Compound, Space group, Method, Average linear thermal expansion coefficient at 300 K [10⁻⁶/K], Gruneisen gamma at 300 K, Molar heat capacity at constant pressure and 300 K [J/(mol K)], S(298.15 K) [J/(mol K)], experiment
half-Heusler FeNbSb, -, PBEsol, 6.517, 1.619, 69.09, 83.10, "linear thermal expansion coefficient 8 10⁻⁶/K (powder, 300 to 1073 K, high-temperature XRD in He)"
SrHBr, #129, PBEsol, 21.45, 1.614, 57.99, 89.13, -
fcc Ca, -, PET-OMAD-S (machine-learned potential), 20.97, 1.117, 24.82, 41.72, "linear thermal expansion coefficient 22.3 10⁻⁶/K (273 to 673 K), Grüneisen parameter 1.2, heat capacity 26.28 J/(mol K) (298.15 K), standard entropy 41.3 J/(mol K) (α, fcc, 298 K)"
cubic CdSe, #216, PBEsol, 3.824, 0.426, 48.18, 86.06, "CdSe (P63mc): linear thermal expansion coefficient 3.8 10⁻⁶/K (300 K); CdSe (α, P63mc): heat capacity 49.43 J/(mol K) (298 K), standard entropy 84.1 J/(mol K) (298.15 K, second-law evaluation of vapour pressures, Knudsen torsion effusion)"
hexagonal VB₂, -, PET-OMAD-S (machine-learned potential), 5.245, 1.347, 45.54, 32.01, "linear thermal expansion coefficient 7.6 10⁻⁶/K, heat capacity 46.98 J/(mol K) (298 K), standard entropy 30.12 J/(mol K) (298.15 K)"
rock-salt SrO, #225, LDA, 11.26, 1.558, 45.30, 53.18, "linear thermal expansion coefficient 13.95 10⁻⁶/K (cubic, 298 to 1473 K), Grüneisen parameter 1.74, heat capacity 45 J/(mol K) (298.15 K, evaluated compilation), standard entropy 54.4 J/(mol K) (298 K)"
MoCr₃, #225, PBEsol, 6.169, 1.655, 92.08, 97.12, -
Pb4SeS3, Pm-3m, PBEsol, 23.13, 2.623, 205.04, 375.84, -
PdPt3, Pm-3m, PET-OMAD-S (machine-learned potential), 9.407, 2.669, 98.32, 153.28, -
B₃P₂N, #44, PET-OMAD-S (machine-learned potential), 3.080, 0.778, 82.08, 52.110, -
AuTa₃, #225, PBEsol, 7.260, 1.979, 100.60, 166.16, -
zinc-blende ZnS, F-43m, PET-OMAD-S (machine-learned potential), 6.226, 0.729, 45.22, 58.98, "linear thermal expansion coefficient 6.8 10⁻⁶/K (cubic, 300 K), Grüneisen parameter -0.14 (zincblende, low-temperature limit, from thermal expansion), heat capacity 46.02 J/(mol K) (sphalerite, 298 K), standard entropy 58.66 J/(mol K) (sphalerite, 298.15 K)"